Calculated properties

Ag₃RuO₄ (space group P4₁22, #91); r2SCAN meta-GGA; energy above hull: 16 meV/atom; cohesive energy: 3.82 eV/atom; density: 7.60 g/cm³
ZnTiW(PO4)3 (space group R3c); r²SCAN+U; energy above hull: 57 meV/atom; density: 4.28 g/cm³
Li5CoCl8 (space group Cmmm); r²SCAN+U; energy above hull: 29 meV/atom; density: 2.42 g/cm³
CsGd(CO₃)₂ (space group P1̄, #2); r2SCAN meta-GGA; energy above hull: 0.0 meV/atom; cohesive energy: 5.99 eV/atom; density: 4.77 g/cm³
NiSiSe (space group Pca2₁, #29); r2SCAN meta-GGA; energy above hull: 202 meV/atom; cohesive energy: 4.27 eV/atom; density: 5.96 g/cm³
LiAm(CO3)2 (space group C2/c); r2SCAN meta-GGA; energy above hull: 0.0 meV/atom; cohesive energy: 5.78 eV/atom; density: 5.66 g/cm³; formation energy with spin-orbit coupling: -2.177 eV/atom
InNpBr₄ (space group C2/c, #15); r²SCAN+rVV10; energy above hull: 76 meV/atom; cohesive energy: 3.72 eV/atom; density: 5.18 g/cm³; formation energy with spin-orbit coupling: -1.432 eV/atom
C₁₃H₁₃NOSe (space group P1̄, #2); r²SCAN+rVV10; energy above hull: 172 meV/atom; cohesive energy: 4.94 eV/atom; density: 1.66 g/cm³
C₂₁H₁₅ClO (space group Cc, #9); r²SCAN+rVV10; energy above hull: 194 meV/atom; cohesive energy: 5.33 eV/atom; density: 1.41 g/cm³
RbSb₂F₇ (space group P2₁/c, #14); r²SCAN+rVV10; energy above hull: 0.0 meV/atom; cohesive energy: 3.95 eV/atom; density: 4.51 g/cm³; formation energy with spin-orbit coupling: -2.677 eV/atom; vs experiment: density = 4.328 g/cm³ (monoclinic)
wurtzite CdO (space group P63mc); r2SCAN meta-GGA; energy above hull: 78 meV/atom; cohesive energy: 3.13 eV/atom; density: 6.56 g/cm³; vs experiment: CdO (Fm-3m): cohesive energy = 148 kcal/mol, or 3.21 eV per atom; CdO (cubic, Fm-3m): density = 8150 kg/m³ (298 K)
C4H12Cl3CuN2 (space group C2/c); r²SCAN+rVV10; energy above hull: 105 meV/atom; cohesive energy: 3.87 eV/atom; density: 1.97 g/cm³
FrVBr3 (space group P63/mmc); r²SCAN+U+rVV10; energy above hull: 0.0 meV/atom; density: 5.36 g/cm³; formation energy with spin-orbit coupling: -1.592 eV/atom
La6NiGe2S14 (space group P3); r2SCAN meta-GGA; energy above hull: 0.0 meV/atom; cohesive energy: 5.21 eV/atom; density: 4.56 g/cm³; vs experiment: La6NiGe2S14 (hexagonal, P63): density = 4.626 g/cm³ (calculated from X-ray cell)
ICl (iodine monochloride) (space group P2₁/c, #14); r²SCAN+rVV10; energy above hull: 0.0 meV/atom; cohesive energy: 1.63 eV/atom; density: 4.05 g/cm³; formation energy with spin-orbit coupling: -0.255 eV/atom; vs experiment: density = 3.66 g/cm³ (β, 273 K), formation enthalpy = -8.4 kcal/mol (298 K)
Ba₂DyNpO₆ (space group C2/m, #12); r2SCAN meta-GGA (remark: 4f levels left out); energy above hull: 0.0 meV/atom; density: 7.82 g/cm³; net moment without 4f moments: 0.00 μB per formula unit
Na3GaBr4 (space group Cmmm); r²SCAN+rVV10; energy above hull: 65 meV/atom; cohesive energy: 3.00 eV/atom; density: 3.53 g/cm³
CaSn₂P₂ (space group P6₃/mmc, #194); r²SCAN+rVV10; energy above hull: 58 meV/atom; cohesive energy: 3.80 eV/atom; density: 3.93 g/cm³; formation energy with spin-orbit coupling: -0.549 eV/atom
Rb₂TlPuCl₆ (space group P2₁/c, #14); r²SCAN+rVV10; energy above hull: 46 meV/atom; cohesive energy: 3.73 eV/atom; density: 4.18 g/cm³; formation energy with spin-orbit coupling: -2.142 eV/atom
Na₃Sc(PO₄)₂ (space group C2/m, #12); r2SCAN meta-GGA; energy above hull: 0.0 meV/atom; cohesive energy: 5.37 eV/atom; density: 3.06 g/cm³
Ta₂Ru₃Sn₂ (space group R3m, #160); r2SCAN meta-GGA; energy above hull: 0.0 meV/atom; cohesive energy: 6.29 eV/atom; density: 12.28 g/cm³; formation energy with spin-orbit coupling: -0.390 eV/atom
La₂YCuTe₅ (space group Cmc2₁, #36); r²SCAN+rVV10; energy above hull: 11 meV/atom; cohesive energy: 4.80 eV/atom; density: 6.55 g/cm³; formation energy with spin-orbit coupling: -1.522 eV/atom
Cs₄InBr₅ (space group I4, #79); r²SCAN+rVV10; energy above hull: 56 meV/atom; cohesive energy: 3.06 eV/atom; density: 3.94 g/cm³
Rb₂Zn₅P₄ (space group Cmcm, #63); r2SCAN meta-GGA; energy above hull: 7 meV/atom; cohesive energy: 2.48 eV/atom; density: 4.67 g/cm³
RbCuZrTeSe₂ (space group Cmcm, #63); r²SCAN+rVV10; energy above hull: 18 meV/atom; cohesive energy: 4.33 eV/atom; density: 5.28 g/cm³; formation energy with spin-orbit coupling: -1.181 eV/atom
C₂₀H₁₈F₈I₂N₄O₂ (space group P1̄, #2); r²SCAN+rVV10; energy above hull: 309 meV/atom; cohesive energy: 4.72 eV/atom; density: 2.15 g/cm³; formation energy with spin-orbit coupling: -0.437 eV/atom
SnS (space group P3m1); r²SCAN+rVV10; energy above hull: 112 meV/atom; cohesive energy: 3.68 eV/atom; density: 4.53 g/cm³; formation energy with spin-orbit coupling: -0.401 eV/atom; vs experiment: SnS (Pnma): cohesive energy = 682 kJ/mol, or 3.53 eV per atom (heats of formation), density = 5.27 g/cm³, formation enthalpy = -0.518 eV/atom (298 K)
Na₆CuF₁₂ (space group R3̄, #148); r2SCAN meta-GGA; energy above hull: 31 meV/atom; cohesive energy: 3.34 eV/atom; density: 2.89 g/cm³
(O2)Mn2F9 (space group C2/c); r²SCAN+U+rVV10; energy above hull: 0.0 meV/atom; density: 3.31 g/cm³
Na₃WN₃ (space group Cc, #9); r2SCAN meta-GGA; energy above hull: 0.0 meV/atom; cohesive energy: 4.26 eV/atom; density: 4.60 g/cm³; formation energy with spin-orbit coupling: -0.601 eV/atom; vs experiment: formation enthalpy = -358.7 kJ/mol (high-temperature calorimetry)
NaBiWO₄(SO₄) (space group I4̄, #82); r2SCAN meta-GGA; energy above hull: 20 meV/atom; cohesive energy: 4.97 eV/atom; density: 6.30 g/cm³; formation energy with spin-orbit coupling: -1.834 eV/atom
C₄H₄Li₂O₆ (lithium tartrate) (space group P2₁/c, #14); r²SCAN+rVV10; energy above hull: 124 meV/atom; cohesive energy: 4.96 eV/atom; density: 1.91 g/cm³